Simulation summary

When anti-CdCl2-type Cs2O (at 1.5 GPa) is calculated with LDA, the electron effective mass is 0.32 m_e.
When Y2C2O10S (Fdd2) (wavelength: 1064) is calculated with at 1064 nm, r2SCAN carried to HSE06's gap by Miller's rule, the largest phase-matched effective d at 1064 nm is 2.39 pm/V, the phase-matched d²/n³ at 1064 nm is 1.23 pm²/V², the powder's d at 1064 nm is 2.04 pm/V and the largest d for like polarisations at 1064 nm is 3.12 pm/V.
We ran r2SCAN on a H interstitial in Al2YGe2 (P-3m1) and found that its binding energy of one added H atom is -0.30 eV, its volume that one added H atom takes up is 3.8 Å³ and its change of the cell's net moment with one H atom added is 0.00 μB.
When Al2Ni (P-3m1) is calculated with PBEsol (remark: without LO-TO splitting), the highest zone-center phonon is 362 cm-1.
When Co3LuB2 (P6/mmm) is calculated with r2SCAN, the bulk modulus is 222 GPa.
When AuLiS (Fddd) is calculated with HSE06, the calculated least direct gap is 2.22 eV.
When Li2S (Pnma) is calculated with HSE06, the calculated least direct gap is 5.16 eV.
We ran r2SCAN on ZrHfCSi (P4/mmm) and found that its lowest optical phonon at the zone centre (negative if imaginary) is 24.26 cm⁻¹.
When Ni5EuH3 (P6mm) is calculated with r2SCAN, the density is 7.97 g/cm³, the cohesive energy is 3.73 eV/atom and the states at Fermi level is 0.73 per eV per atom.
We ran r2SCAN on Ni3Co2Ce (P6/mmm) (ISPIN = 1) and found that its volume is 13 Å³/atom.
We ran r2SCAN on PtEr (Cmcm) and found that its formation energy is -1.4 eV/atom. Measurements on PtEr (phase not stated) find a formation enthalpy of -1.23 eV/atom (298 K, high temperature calorimetry).
When Fe2IrZn (P4/mmm) is calculated with r2SCAN, the largest atomic moment is 3.06 μB, the magnetisation is 0.00 T, the size of the spin polarisation at Fermi level is 0.0 % and the lead of parallel spins over the best other order is -92 meV per magnetic atom.
We ran PBEsol on BaCu2Se2 (I4/mmm) (-1% biaxial strain in the (001) plane) and found that its volume is 20 Å³/atom. As measured, unstrained BaCu2Se2 (I4/mmm) has a volume of 21.52 Å³/atom (diffraction).
When Li2NaBN2 (I4mm) is calculated with r2SCAN (remark: without LO-TO splitting), the highest zone-center phonon is 1731 cm-1.
When BaCsSb (Pnma) is calculated with r2SCAN, the electronic permittivity by r2SCAN is 6.37.
When MoSe2 doped with tantalum (10^20.6 cm⁻³) and oxygen (10^16.3 cm⁻³) and annealed at 675 °C following growth at 1100 °C in 10^−4 bar of hydrogen with anion share 0 is calculated with r2SCAN, the log10 of the holes per cm³ is 20.60, the log10 of the solubility per cm³ is 20.98 and the supersaturation is -0.259 eV.
We ran r2SCAN on Mo2Ta3C4 (P-3m1) (ISPIN = 1) and found that its shear modulus is 142 GPa and its Young's modulus is 369 GPa.
When an isolated sheet of ordered WS1.5Te0.5 (Pmc2_1) (2 layers thick) is calculated with r2SCAN+D3(BJ), the cleavage energy is 0.5 J/m2.
We ran r2SCAN+rVV10 on HfGeTe4 (Cmc2_1) and found that its density is 7.10 g/cm³ and its cohesive energy is 3.99 eV/atom. As measured, it has a density of 7.35 g/cm³ (orthorhombic, 113 K, X-ray density).
We ran r2SCAN on LaCoGe (P4/nmm) and found that its largest atomic moment is 1.48 μB, its magnetisation is 0.00 T and its size of the spin polarisation at Fermi level is 0.0 %.
We ran r2SCAN+rVV10 on MnCuP (F-43m) and found that its density is 5.74 g/cm³, its energy above competing phases is 17 meV/atom and its cohesive energy is 4.09 eV/atom.
We ran r2SCAN+rVV10 on K2Pb2As4S9 (P1) and found that its volume is 27 Å³/atom.
When ZrPt2Se6 (P-3m1) is calculated with r2SCAN+rVV10, the volume is 24 Å³/atom.
We ran r2SCAN on MnLiP (R-3m) and found that its hole mass in the heaviest direction is 3.47 mₑ, its holes' distance to the next band at their edge is 0.15 eV, its electrons' least distance to the next band, among the states near their edge is 0.34 eV and its holes' least distance to the next band, among the states near their edge is 0.00 eV.
We ran r2SCAN+D4 on Zr5Ir5Bi3Sb2 (Imm2) and found that its volume is 22 Å³/atom.
We ran PBEsol on cubic perovskite CsCaBr3 (Pm-3m) and found that its calculated band gap is 4.4 eV.
When CaPb3 (Pm-3m) is calculated with PBEsol, the volume is 29 Å³/atom. Experiment gives CaPb3 (Pm-3m) a volume of 29.25 Å³/atom (diffraction).
When cubic Laves phase PuNi2 (Fd-3m) is calculated with PBE, the magnetic moment is 1.7 μB/atom.
We ran r2SCAN on Cu2ReO3(CN)3 (R3) and found that its formation energy is -0.2 eV/atom.
We ran PBE+D3 on zinc blende CdSe and found that its volume is 29 Å³/atom. In the lab, CdSe (P63mc) shows a volume of 28.05 Å³/atom (diffraction).
We ran PBE+D3(BJ) on a sheet of Sn5S9Se (Cm) (1 layer) and found that its cleavage energy is 0.3 J/m2.
We ran CHGNet 0.3.0 (machine-learned potential) on rock-salt ZrN (Fm-3m) (-3% biaxial strain in the (001) plane, other dimensions held) and found that its lowest optical phonon at the zone centre (negative if imaginary) is 233.2 cm⁻¹.